When InCrO3 [R-3] is calculated with DFT-HSE06, the sizes of the largest moments within atomic spheres (Cr) is 2.49 μB. In the lab, InCrO3 (Pnma) shows an ordered moment of 2.5 μB (for Cr, at 1.5 K, by neutron diffraction, on a polycrystal).
We ran DFT-HSE06 on Ba3Tm2ReO9 [P-3m1] (remark: 4f moments left out) and found that its sizes of the largest moments within atomic spheres (Re) is 0.45 μB.
When K2UBr4F2 [C2/m] is calculated with DFT-HSE06, the sizes of the largest moments within atomic spheres (U) is 1.59 μB.
When Mn2CrO5 [P2/c] is calculated with DFT-HSE06, the sizes of the largest moments within atomic spheres (Mn) is 3.29 μB and the sizes of the largest moments within atomic spheres (Cr) is 2.43 μB.
When NH4V3O7 [P-1] is calculated with DFT-HSE06, the sizes of the largest moments within atomic spheres (V) is 0.72 μB.
When V5O12 [C2] is calculated with DFT-HSE06, the sizes of the largest moments within atomic spheres (V) is 0.73 μB.
When Ba2MnRuO6 [I4/mmm] is calculated with DFT-HSE06, the sizes of the largest moments within atomic spheres (Mn) is 3.29 μB, the sizes of the largest moments within atomic spheres (Ru) is 1.59 μB and the sizes of the largest moments within atomic spheres (O) is 0.20 μB.
When BaNi(SO4)2 [C2/m] is calculated with DFT-HSE06, the sizes of the largest moments within atomic spheres (Ni) is 1.75 μB.
When Na2Cu2TeO6 [C2/m] is calculated with DFT-HSE06, the sizes of the largest moments within atomic spheres (Cu) is 0.73 μB and the sizes of the largest moments within atomic spheres (O) is 0.10 μB.
We ran DFT-HSE06 on Ra2La4CuPtO10 [Cmmm] and found that its sizes of the largest moments within atomic spheres (Cu) is 0.68 μB.
We ran DFT-HSE06 on Ag3P2O7 [Imma] and found that its sizes of the largest moments within atomic spheres (Ag) is 0.51 μB.
When LaCo2PaO6 [R-3] is calculated with DFT-HSE06, the sizes of the largest moments within atomic spheres (Co) is 2.58 μB.
We ran DFT-HSE06 on MgFeTeO6 [P312] and found that its sizes of the largest moments within atomic spheres (Fe) is 3.34 μB and its sizes of the largest moments within atomic spheres (O) is 0.13 μB.
We ran DFT-HSE06 on Ra2AcUO6 [Fm-3m] and found that its sizes of the largest moments within atomic spheres (U) is 0.88 μB.
When MgNi2O4 [I4_1/a] is calculated with DFT-HSE06, the sizes of the largest moments within atomic spheres (Ni) is 0.87 μB.
When Zn2(O2)F4 [Cm] is calculated with DFT-HSE06, the sizes of the largest moments within atomic spheres (O) is 0.56 μB.